We ran r²SCAN+rVV10 on Rb4La3UTe8 (space group R-3m) and found that its N_V (300 K) is 4.9e+20 cm⁻³, its energy separation to the next valence band of the same spin is 0.00 eV and its absolute VBM↑–VBM↓ separation is 1.37 eV.
We ran DFT (r2SCAN) on Y2SnF8 (space group C2/m) (remark: elastically unstable) and found that its theoretical density is 5.10 g/cm^3.
We ran the RPA on formation and cohesion (on r²SCAN's orbitals) on Zr₂Se₃ (space group C2/m, #12) and found that its atomisation energy per atom within the random phase approximation (RPA) is 5.33 eV atom⁻¹.
When the CaScSe₂ (101̄0) surface (space group R3̄m, #166) (6.8 Å thin film) is calculated with hybrid DFT (HSE06), the vacuum work function is 3.73 eV.
When CsHg2Np3Cl12 (space group C2/m) is calculated with r²SCAN+U, the spin polarization of the current is 100 %.
When Th₂RhB₁₀ (space group Pbam, #55) is calculated with DFT (r2SCAN), the R at λ = 450 nm is 35 %, the R at λ = 550 nm is 34 %, the R at λ = 633 nm is 43 % and the R at λ = 650 nm is 44 %.
We ran DFT (r2SCAN) on Ruddlesden-Popper Ba2SnO4 (space group I4/mmm) and found that its average volume per atom is 16.4 Å3/atom. Measurements on it find a volume of 16.17 Å³/atom (diffraction).
When AsP (space group P3̄m1, #164) (under 6 GPa pressure) is calculated with LDA (VWN), the D(E) averaged from about 0.2 eV below to about 0.2 eV above E_F is 0.182 states/eV per atom and the ⟨v_F⟩ is 8.566 10⁵ m/s.
We ran DFT (r2SCAN) on Ca5(PO4)3Br (space group P63/m) (at 300 K) and found that its κ_L ∥ a (within one 100 nm grain) is 1.3 W/(m K), its grain-interior phonon thermal conductivity parallel to b at 100 nm grain size is 1.3 W/(m K) and its lattice thermal conductivity κ_L of an individual 100 nm crystallite along the c axis is 1.5 W/(m K).
When Ba2CoPdO6 (space group C2/m) is calculated with hybrid DFT (HSE06), the magnitude of the largest Co magnetic moment within atomic spheres is 2.96 Bohr magnetons, the magnitude of the largest O magnetic moment within atomic spheres is 0.27 Bohr magnetons and the magnitude of the largest Pd magnetic moment within atomic spheres is 0.13 Bohr magnetons.
When α-Pb3V2O8 (space group C2) is calculated with DFT (r2SCAN), the stiffness coefficient c44 is 20.9 GPa, the stiffness coefficient c55 is 26.0 GPa, the stiffness coefficient c66 is 21.1 GPa, the stiffness coefficient c15 is 10.0 GPa, the stiffness coefficient c25 is -5.2 GPa and the stiffness coefficient c35 is -20.9 GPa.
We ran DFT (r2SCAN) on TiNb₅Pt₂ (space group P4̄m2, #115) (remark: metallic, and in good metals electrons carry most of the heat) and found that its K/μ is 2.26, its P-wave velocity V_P is 5.53 km s⁻¹, its v_t is 2.92 km s⁻¹, its average elastic wave velocity v_m is 3.26 km s⁻¹, its characteristic Debye temperature Θ is 377 K and its minimal lattice thermal conductivity (k_min) is 0.95 W/(m K).
We ran DFT (r2SCAN) on the As 3d core level of In3AlAs4 (space group P-43m) (reference: arsenic, in space group 166) and found that its core-level binding energy referenced to the VBM is 40.05 eV, its core-level shift is -1.65 eV, its initial-state contribution to the binding energy shift is -1.91 eV and its final-state contribution to the core-level shift is 0.25 eV.
When Mg2InNbO6 (space group R3) is calculated with DFT (r2SCAN), the calculated E_g of the non-polar reference phase is 3.83 eV.
When La4Se3S3 (space group Pmc21) is calculated with N12, the E_f is -2.03 eV atom⁻¹.
When SrTi₃Au₅ (space group P2₁/m, #11) is calculated with DFT (r2SCAN), the E_f is -0.52 eV atom⁻¹.